In2CN2O2 (P63/mmc) was studied in DFT (r2SCAN), where its atomic volume equals 12.5 Å^3/atom.
orthorhombic YCuS2 (P2_12_12_1) was studied in DFT (r2SCAN), where its atomic volume equals 20.0 Å^3/atom. Experimentally, YCuS2 (Pnma) has a volume of 21.06 Å³/atom (diffraction).
Hf2RuAl3 (P63/mmc) was studied in DFT (PBEsol), where its atomic volume equals 16.5 Å^3/atom.
Within DFT (PBEsol), monoclinic GaAlS2Se (Cm) (+1.2% uniaxial deformation along [010]) is found to have an atomic volume of 22.6 Å^3/atom.
Within DFT (PBEsol), SiO2 (P212121) (-1% biaxial strain in the (010) plane) is found to have an atomic volume of 14.6 Å^3/atom. Experiment gives unstrained SiO2 (P3221) a volume of 12.54 Å³/atom (diffraction).
tetragonal Na2LiInI4 (I4/mmm) was studied in PET-OMat-S (machine-learned potential), where its atomic volume equals 35.9 Å^3/atom.
CdInON (Pca21) was studied in hybrid DFT (HSE06), where its atomic volume equals 15.9 Å^3/atom.
Within DFT (PBEsol), tetragonal SrCuPF (P4/nmm) is found to have an atomic volume of 16.6 Å^3/atom.
trigonal Sn2GeSi (P3m1) was studied in PET-MAD-S 1.6 (machine-learned potential), where its atomic volume equals 28.2 Å^3/atom.
Within BLYP, tetragonal SnGe (P4/nmm) is found to have an atomic volume of 26.2 Å^3/atom.
Within MS-B86bl, RuAsO4 (I41md) is found to have an atomic volume of 10.5 Å^3/atom.
trigonal RbKSSe (P3m1) was studied in DFT (r2SCAN), where its atomic volume equals 34.9 Å^3/atom.
Sc5Hf2Zr5 (P-1) was studied in DFT (r2SCAN), where its atomic volume equals 23.6 Å^3/atom.
Within DFT (r2SCAN), chromatite (CaCrO4) is found to have an atomic volume of 13.8 Å^3/atom. Measurements on it find a volume of 13.89 Å³/atom (diffraction).
Within DFT (PBEsol), NiAg2Mn2O6 (R3) is found to have an atomic volume of 11.1 Å^3/atom.
orthorhombic Sc6AlN7 (Immm) was studied in hybrid DFT (HSE06), where its atomic volume equals 10.9 Å^3/atom.
Mg2Si (Pnma) (at 8 GPa) was studied in DFT (PBEsol), where its atomic volume equals 17.4 Å^3/atom. Experiment gives Mg2Si (Fm-3m) at ambient pressure a volume of 21.34 Å³/atom (diffraction).
rhombohedral Sc4MgRh2 (R-3m) was studied in DFT (r2SCAN), where its atomic volume equals 20.0 Å^3/atom.
Within DFT (PBEsol), triclinic InGa2N2Sb (P1) (remark: doubtful: it relaxed to a cell whose proportions differ from the given one's by over 8%) is found to have an atomic volume of 17.1 Å^3/atom.
Within PET-OMAD-S (machine-learned potential), Cu2HgTiSe2Te2 (Fmm2) is found to have an atomic volume of 25.3 Å^3/atom.
2H-MoTe2 (pressure: 3 GPa) was studied in r2SCAN+rVV10, where its atomic volume equals 24.2 Å^3/atom. In the lab, MoTe2 (P63/mmc) at ambient pressure shows a volume of 24.96 Å³/atom (diffraction).
Within PET-MAD-S 1.6 (machine-learned potential), TaAu3 (P4/mmm) is found to have an atomic volume of 17.6 Å^3/atom.
monoclinic C13H19N3O2 (P2_1) was studied in r2SCAN+rVV10, where its atomic volume equals 8.3 Å^3/atom.
Within rVV10, monoclinic Pd3TeS3Se2 (Cm) is found to have an atomic volume of 20.3 Å^3/atom.